With DFT-r2SCAN, we obtain for Sr4GeN4 [C2/c, no. 15] a r2SCAN Eg w/o SOC of 1.41 eV.
Calculations on the magnesium hafnium titanium nitride Mg3HfTi2N6 [C2/m, no. 12] with DFT-r2SCAN yield a r2SCAN Eg w/o SOC of 0.86 eV.
With DFT-r2SCAN, we obtain for the francium cerium gold sulfide FrCeAuS3 [Cmcm, no. 63] a r2SCAN Eg w/o SOC of 0.92 eV.
With DFT-r2SCAN, we obtain for the thallium niobium vanadium oxide TlNbV2O8 [Pnma, no. 62] a r2SCAN Eg w/o SOC of 2.82 eV.
Calculations on the calcium yttrium silver telluride CaYAgTe3 [C2/m, no. 12] with DFT-r2SCAN yield a r2SCAN Eg w/o SOC of 0.63 eV.
Calculations on the silver vanadium fluoride AgVF6 [R-3, no. 148] with DFT-r2SCAN yield a r2SCAN Eg w/o SOC of 1.20 eV.
With DFT-r2SCAN, we obtain for the magnesium phosphide MgP2 [P21/c, no. 14] a r2SCAN Eg w/o SOC of 1.00 eV.
Calculations on Rb2PtTeS [Imm2, no. 44] with DFT-r2SCAN yield a r2SCAN Eg w/o SOC of 1.27 eV.
With DFT-r2SCAN, we obtain for SbF3 [Imm2, no. 44] a r2SCAN Eg w/o SOC of 5.73 eV. Measurements on SbF3 (Ama2) find an optical gap of 4.3 eV (UV-vis-NIR absorption edge).
With DFT-r2SCAN, we obtain for Rb2Li2GeO4 [P-1] a r2SCAN Eg w/o SOC of 4.28 eV.
Calculations on the potassium actinium telluride KAcTe2 [P63/mmc, no. 194] with DFT-r2SCAN yield a r2SCAN Eg w/o SOC of 2.13 eV.
With DFT-r2SCAN, we obtain for 9R-BaSiO3 a r2SCAN Eg w/o SOC of 4.33 eV.